Simulation summary

formula & symmetry & case & functional & average volume per atom [Å³ per atom] & experiment \\
\hline
tetragonal bismuth(III) oxychloride & - & - & vdW-DF3-opt2 & 18.7 & volume 18.59 Å³/atom (diffraction) \\
BaAgPO4 & P2_1/c, #14 & - & r2SCAN & 15.0 & - \\
tetragonal silicon(IV) sulfide & - & biaxially strained by +0.8% in the (001) plane & r2SCAN & 22.4 & unstrained SiS2 (I-42d): volume 21.34 Å³/atom (diffraction) \\
TiNbMn2 & P4/mmm, #123 & - & r2SCAN & 13.7 & - \\
La2Rh2Ga & C2/c, #15 & - & r2SCAN & 22.0 & - \\
L12-ordered Fe3Pt & - & biaxially strained by +1% in the (111) plane & OFR2 & 12.7 & unstrained Fe3Pt (Pm-3m): volume 14.49 Å³/atom (diffraction) \\
theta-Al2Cu & I4/mcm, #140 & - & PET-OMAD-S (machine-learned potential) & 14.5 & volume 14.96 Å³/atom (diffraction) \\
B2 TiIr & - & at a pressure of 4 GPa & r2SCAN & 14.8 & TiIr (P4/mmm) at ambient pressure: volume 15.21 Å³/atom (diffraction) \\
Sc3SnO2 & P6_3/mmc, #194 & - & HSE06 & 14.6 & - \\
Sr4AuCu3 & Pmm2 & - & r2SCAN & 28.6 & - \\
MnFePtCo & Imm2, #44 & -3.6% [100] uniaxial strain & PBEsol & 11.7 & - \\
LiNiO2 (lithium nickel dioxide) & P2_1/c, #14 & - & r2SCAN+U & 8.4 & - \\
Cd5SnS4Se2 & P-3m1 & - & PET-OMAD-S (machine-learned potential) & 21.2 & - \\
CaCu2Ga5 & Immm, #71 & - & r2SCAN & 17.0 & - \\
H & I4/mmm & - & MACE-MPA-0+D3(BJ) (machine-learned potential) & 10.2 & - \\
La4GaSnO & Cmcm, #63 & - & r2SCAN & 29.0 & - \\
BiTa3Se6 & P6_3/mcm, #193 & - & HSE06 & 23.3 & - \\
RbCaH2F & P4/mmm, #123 & +1.6% [100] uniaxial strain & LDA & 16.7 & - \\
Hf2Ti2IrCu & P4/mmm, #123 & - & PET-MAD-S 1.6 (machine-learned potential) & 17.0 & - \\
Mg2Cd2O3(OH)2 & P-3m1, #164 & - & r2SCAN+rVV10 & 9.9 & - \\
Cs2AgCl2F2 & Cmce & - & r2SCAN+rVV10 & 26.1 & - \\
BiCr2TaO8 & Cmmm, #65 & - & r2SCAN+U & 11.3 & - \\
Mg4Pt15In & P4/mmm & - & r2SCAN & 15.4 & - \\
Cu2GeO3 & Cc, #9 & - & r2SCAN & 12.4 & - \\